First-principles data

pyrite-type palladium diarsenide by r2SCAN meta-GGA → formation energy -0.35 eV/atom
TiGa₃ (space group #221) by r2SCAN meta-GGA → formation energy -0.33 eV/atom
Hf₄CuGeN₂ (space group #187) by r2SCAN meta-GGA → formation energy -1.06 eV/atom
RbFe2F6 (space group Pnma) by r²SCAN+U → formation energy -2.75 eV/atom
CuSnAs (space group P63mc) by DFT (PBEsol) → formation energy 0.06 eV/atom
C₁₂H₈Br₂N₄Ni (space group #2) by r²SCAN+rVV10 → formation energy 0.01 eV/atom
Ti3O5 (space group P1) by r²SCAN+U → formation energy -3.22 eV/atom [expt.: Ti3O5 (C2/m): formation enthalpy -2459.4 kJ/mol (298 K)]
MnFePt₂ (space group #119) by TM → formation energy -0.27 eV/atom
kesterite Cu2ZnGeS4 (space group I-4) by revPBE+D3 → formation energy -0.44 eV/atom
Cd₂In₂BiSbSe₂ (space group #6), 2:2 superlattice by r2SCAN meta-GGA → formation energy -0.41 eV/atom
C₆H₆MnO₆S (space group #62) by r²SCAN+rVV10 → formation energy -0.79 eV/atom
Hf₂TiTe₆ (space group #12) by rev-vdW-DF2 → formation energy -0.78 eV/atom
TaMn₂ (space group #194) by r2SCAN meta-GGA → formation energy -0.10 eV/atom [expt.: formation enthalpy -43.51 kJ/mol, or -0.1503 eV/atom (C14 Laves, MgZn2-type, high-temperature direct synthesis calorimetry)]
NaYW₂O₈ (space group #82) by r2SCAN meta-GGA → formation energy -2.74 eV/atom
Co2Sn3 (space group P63/mmc) by DFT (PBEsol) → formation energy -0.09 eV/atom
PbGaSbO₆ (space group #163) by r2SCAN meta-GGA → formation energy -1.50 eV/atom
2H-silver ferrite by r²SCAN+U → formation energy -1.17 eV/atom
YCu₃Ti₄O₁₂ (space group #204) by r²SCAN+U → formation energy -2.67 eV/atom
RbLiMgO₂ (space group #12) by r2SCAN meta-GGA → formation energy -2.10 eV/atom
K2AgF3 (space group P-3m1) by HSE06 hybrid DFT → formation energy -2.22 eV/atom
Li₂Ba₂PuO₆ (space group #166) by r2SCAN meta-GGA → formation energy -2.73 eV/atom
Ta₄InGaC₂ (space group #187) by r2SCAN meta-GGA → formation energy -0.52 eV/atom
NiCoMnSe₃ (space group #11) by r²SCAN+rVV10 → formation energy -0.43 eV/atom
FePt₂Ga (space group #139) by DFT-LDA → formation energy -0.37 eV/atom